DFT (r2SCAN) gives Ru3Co [Imm2] a net magnetization of 0.33 μB per atom.
DFT (r2SCAN) predicts that Sc₂MnBaS₅ [Cmc2₁] has a net magnetization of 0.00 μB per atom.
DFT (r2SCAN) predicts that ordered Mg₀.₅Cd₀.₅O [R3̄m] has a net magnetization of 0.00 μB per atom.
DFT (r2SCAN) predicts that Al₂Pd₃Eu [P6/mmm] has a net magnetization of 1.18 μB per atom.
DFT (r2SCAN) gives Sc7HfB16 [P6/mmm] a net magnetization of 0.00 μB per atom.
DFT (r2SCAN) predicts that CsCl-type iron monoaluminide has a net magnetization of 0.38 μB per atom.
DFT (LDA) predicts that NiCrO₃ [R3̄] has a net magnetization of 0.00 μB per atom.
DFT (r2SCAN) predicts that CuRh₂ [P3̄m1] has a net magnetization of 0.00 μB per atom.
AM05 gives Ba2SrRuS6 [R-3] (remark: not the ground state) a net magnetization of 0.26 μB per atom.
r2SCAN+rVV10 predicts that AmGa₂Se₄ [Cccm] has a net magnetization of 0.00 μB per atom.
DFT (r2SCAN) gives CoCr₃B₃ [Cmcm] a net magnetization of 0.00 μB per atom.
r2SCAN+rVV10 predicts that MnCPH6Cl3 [P1] has a net magnetization of 0.00 μB per atom.
r2SCAN+U gives PuPbCsI₆ [P312] a net magnetization of 0.56 μB per atom.
HSEsol gives Ga₃Co₂Mn [P4/mmm] (remark: doubtful: the run may have ended in a false, metastable or unconverged electronic or spin state) a net magnetization of 0.60 μB per atom.
r2SCAN+U gives USr₂Rb₃O₆ [C2/m] a net magnetization of 0.08 μB per atom.
DFT (r2SCAN) predicts that AlFe₂Ge [Pm3̄m] has a net magnetization of 0.21 μB per atom.
r2SCAN+rVV10 predicts that C4H6Cl2N2OV [P-1] has a net magnetization of 0.06 μB per atom.
r2SCAN+U+rVV10 predicts that Hg3MnO2F6 [P-3m1] has a net magnetization of 0.00 μB per atom.
DFT (r2SCAN) gives Sc₂CeNa₃S₆ [C2/m] a net magnetization of 0.08 μB per atom.
r2SCAN+rVV10 gives URbOCl₄ [C2/m] a net magnetization of 0.00 μB per atom.
DFT (r2SCAN) gives Pt₁₂Rh₃Mo [P4/mmm] a net magnetization of 0.19 μB per atom.
hybrid DFT (HSE06) gives SrFeBi2O6 [R3] (+3% uniaxial strain along [0001], other dimensions held) a net magnetization of 0.40 μB per atom.
DFT (r2SCAN) predicts that ScLaSiO₅ [P1̄] has a net magnetization of 0.00 μB per atom.
DFT (r2SCAN) gives GaFeMnV [F4̄3m] a net magnetization of 1.09 μB per atom. In the lab, GaFeMnV (alloy, disordered L2_1-type Heusler, Fe/Mn mixed 50:50, Fm-3m) shows a saturation moment per atom of 0.23 μB (5 K, isothermal magnetization).